First-principles data

[WC] MgZn2Se3 (space group I-4m2, no. 119): calculated VBM–CBM gap = 1.66 eV
[HSE06 hybrid DFT] SrAuH (space group P-6m2, no. 187): calculated VBM–CBM gap = 2.14 eV
[DD-r2SCANH with spin-orbit coupling] SrCdSbBr (space group P-3m1, no. 164): calculated VBM–CBM gap = 1.41 eV
[DFT (PBEsol)] CdZnSe2 (space group R3m, no. 160): calculated VBM–CBM gap = 0.62 eV [experiment: CdZnSe2 (alloy, F-43m): band gap = 2.1 eV (experimental value quoted from Adachi's 2009 compilation)]
[r2SCAN meta-GGA] AlBO3 (space group C2/c, no. 15): calculated VBM–CBM gap = 6.72 eV
[DFT (PBE)] AlBAs2 (space group P-4m2, no. 115), lattice fixed to that of GaBAs2: calculated VBM–CBM gap = 0.66 eV
[HSE06 hybrid DFT] Rb3YV2O8 (space group P-3m1, no. 164): calculated VBM–CBM gap = 4.98 eV
[HSE06 hybrid DFT] KCdP7 (space group P321): calculated VBM–CBM gap = 2.77 eV
[DFT (PBE)] MnCoPt3Pd3 (space group P-4m2), -1.2% uniaxial strain along [001]: calculated VBM–CBM gap = 0.00 eV
[HSE06 hybrid DFT] Tl2SeO3 (space group P-3m1, no. 164): calculated VBM–CBM gap = 3.17 eV
[HSE06 hybrid DFT] ZnSnN2 (space group Pmc21, no. 26): calculated VBM–CBM gap = 1.30 eV
[DFT-LDA] AlB2N2P (space group P3m1, no. 156), -2% equibiaxial strain in (0001): calculated VBM–CBM gap = 0.00 eV
[HSE06 hybrid DFT] Cs4HgTe2I2 (space group I4/mmm): calculated VBM–CBM gap = 2.25 eV
[HSE06 hybrid DFT] rhombohedral CaUO4: calculated VBM–CBM gap = 3.83 eV
[rev-vdW-DF2] AlBN2 (space group Pm, no. 6), +3.6% shear, axes [010] and [100]: calculated VBM–CBM gap = 1.59 eV
[HSE06 hybrid DFT] BaP2O6 (space group I-42d, no. 122): calculated VBM–CBM gap = 6.95 eV
[r2SCAN meta-GGA] Ni3N (space group P6322): calculated VBM–CBM gap = 0.00 eV
[GW (G0W0@PBE)] KF (space group Fm-3m, no. 225): calculated VBM–CBM gap = 9.85 eV [experiment: band gap = 10.9 eV]
[PBE0@PBE] Ga3AlP4 (space group Amm2), +2% biaxial strain in the (001) plane: calculated VBM–CBM gap = 2.80 eV
[r2SCANh] Cs2NbOCl4F (space group I4mm, no. 107): calculated VBM–CBM gap = 3.58 eV
[HSE06 hybrid DFT] SbSCl (space group P4/nmm, no. 129): calculated VBM–CBM gap = 0.24 eV
[GW (G0W0@PBE)] SiGe (space group P-6m2): calculated VBM–CBM gap = 0.86 eV [experiment: Si0.5Ge0.5 (alloy, amorphous): optical gap = 1.43 eV (film, hydrogenated a-Si,Ge:H, about 50 at.% Ge, magnetron sputtered, Tauc plot)]
[r2SCAN meta-GGA] Li3PH2 (space group R3c, no. 161): calculated VBM–CBM gap = 2.07 eV
[HSE06 hybrid DFT] Fr2TiF6 (space group P63mc): calculated VBM–CBM gap = 7.33 eV